Computed values

CrSi (space group P213) / PBE0 / volume 12.6 Å^3/atom; vs experimental value: volume = 12.33 Å³/atom (diffraction)
MgHfIr2 (space group Fm-3m) / DFT (r2SCAN) / volume 15.9 Å^3/atom
TaIrCo4 (space group F-43m) / TM / volume 12.1 Å^3/atom
Cu2InBTe4 (space group I-4) / hybrid DFT (HSE06) / volume 26.0 Å^3/atom